First-principles data

DFT (r2SCAN) run on Ba3In2(PO4)4 (space group P21/c) finished: V_zz(In) = -2.70 ×10²¹ V/m², In quadrupolar asymmetry parameter η_Q = 0.75, In NQCC (absolute value) = 50.4 MHz, In NQR frequency ν_NQR (highest line) = 8.01 MHz
DFT (r2SCAN) run on FrPtIO6 (space group P312) finished: V_zz(Fr) = -42.0 ×10²¹ V/m², Fr quadrupolar asymmetry parameter η_Q = 0.00, V_zz(I) = 8.17 ×10²¹ V/m², I quadrupolar asymmetry parameter η_Q = 0.00, I NQCC (absolute value) = 136 MHz, I NQR frequency ν_NQR (highest line) = 40.8 MHz
DFT (r2SCAN) run on SrTaO2N (space group Cc) finished: V_zz(Sr) = 2.48 ×10²¹ V/m², Sr quadrupolar asymmetry parameter η_Q = 0.89, Sr NQCC (absolute value) = 18.3 MHz, Sr NQR frequency ν_NQR (highest line) = 2.84 MHz, V_zz(Ta) = -12.5 ×10²¹ V/m², Ta quadrupolar asymmetry parameter η_Q = 0.84
r2SCAN+rVV10 run on FrCuZrSe3 (space group Cmcm) finished: V_zz(Zr) = 2.00 ×10²¹ V/m², Zr quadrupolar asymmetry parameter η_Q = 0.67, Zr NQCC (absolute value) = 8.53 MHz, Zr NQR frequency ν_NQR (highest line) = 2.38 MHz
r2SCAN+U run on trigonal Ca3Fe3O14SbSi2 (space group P321) finished: V_zz(Sb) = -3.57 ×10²¹ V/m², Sb quadrupolar asymmetry parameter η_Q = 0.03, Sb NQCC (absolute value) = 46.9 MHz, Sb NQR frequency ν_NQR (highest line) = 14.1 MHz, V_zz(Si) = -3.06 ×10²¹ V/m², Si quadrupolar asymmetry parameter η_Q = 0.00
r2SCAN+rVV10 run on orthorhombic Cs2P2Zr (space group Ibam) finished: V_zz(Cs) = -6.26 ×10²¹ V/m², Cs quadrupolar asymmetry parameter η_Q = 0.78, Cs NQCC (absolute value) = 0.519 MHz, Cs NQR frequency ν_NQR (highest line) = 0.104 MHz, V_zz(Zr) = -11.8 ×10²¹ V/m², Zr quadrupolar asymmetry parameter η_Q = 0.08
DFT (r2SCAN) run on orthorhombic Au4Ti (space group Immm) finished: V_zz(Ti) = -1.17 ×10²¹ V/m², Ti NQCC (absolute value) = 6.97 MHz, Ti NQR frequency ν_NQR (highest line) = 1.49 MHz
DFT (r2SCAN) run on monoclinic CCl2N2SrYb (space group Cm) finished: V_zz(Sr) = 2.17 ×10²¹ V/m², Sr quadrupolar asymmetry parameter η_Q = 0.07, Sr NQCC (absolute value) = 16.0 MHz, Sr NQR frequency ν_NQR (highest line) = 2.67 MHz, V_zz(Yb) = 7.46 ×10²¹ V/m², Yb quadrupolar asymmetry parameter η_Q = 0.59
DFT (r2SCAN) run on trigonal CuIr2Rh2 (space group P-3m1) finished: V_zz(Rh) = -1.91 ×10²¹ V/m², Rh quadrupolar asymmetry parameter η_Q = 0.00, V_zz(Cu) = -1.28 ×10²¹ V/m², Cu quadrupolar asymmetry parameter η_Q = 0.00, Cu NQCC (absolute value) = 6.79 MHz, Cu NQR frequency ν_NQR (highest line) = 3.40 MHz
r2SCAN+rVV10 run on rhombohedral Cl18Cs2Gd7Si (space group R-3) finished: V_zz(Cs) = -1.02 ×10²¹ V/m², Cs quadrupolar asymmetry parameter η_Q = 0.25, Cs NQCC (absolute value) = 0.084 MHz, Cs NQR frequency ν_NQR (highest line) = 0.018 MHz, V_zz(Si) = 0.55 ×10²¹ V/m², Si quadrupolar asymmetry parameter η_Q = 0.25
DFT (r2SCAN) run on hexagonal close-packed technetium finished: V_zz(Tc) = -1.79 ×10²¹ V/m², Tc quadrupolar asymmetry parameter η_Q = 0.00, Tc NQCC (absolute value) = 5.57 MHz, Tc NQR frequency ν_NQR (highest line) = 0.928 MHz; vs experimental value: quadrupole coupling 5.716 MHz (for Tc, for ⁹⁹Tc, at 293 K, by nuclear magnetic resonance, on a polycrystal)
r2SCAN+rVV10 run on triclinic C7H3Cl2NO4 (space group P-1) finished: V_zz(N) = -2.05 ×10²¹ V/m², N quadrupolar asymmetry parameter η_Q = 0.17, N NQCC (absolute value) = 1.01 MHz, N NQR frequency ν_NQR (highest line) = 0.801 MHz
DFT (r2SCAN) run on triclinic AlO7P2Rb (space group P-1) finished: V_zz(Al) = 0.58 ×10²¹ V/m², Al quadrupolar asymmetry parameter η_Q = 0.38, Al NQCC (absolute value) = 2.04 MHz, Al NQR frequency ν_NQR (highest line) = 0.597 MHz
DFT (r2SCAN) run on tetragonal SbTcZr (space group I4/mmm) finished: V_zz(Zr) = -4.49 ×10²¹ V/m², Zr quadrupolar asymmetry parameter η_Q = 0.00, Zr NQCC (absolute value) = 19.1 MHz, Zr NQR frequency ν_NQR (highest line) = 5.74 MHz, V_zz(Tc) = -5.94 ×10²¹ V/m², Tc quadrupolar asymmetry parameter η_Q = 0.37
r2SCAN+U+rVV10 run on monoclinic Cl8Mo2N (space group P2/c) finished: V_zz(N) = -4.27 ×10²¹ V/m², N quadrupolar asymmetry parameter η_Q = 0.13, N NQCC (absolute value) = 2.11 MHz, N NQR frequency ν_NQR (highest line) = 1.65 MHz
DFT (r2SCAN) run on tetragonal InYZr2 (space group P4/mmm) finished: V_zz(In) = 0.18 ×10²¹ V/m², In quadrupolar asymmetry parameter η_Q = 0.00, In NQCC (absolute value) = 3.32 MHz, In NQR frequency ν_NQR (highest line) = 0.553 MHz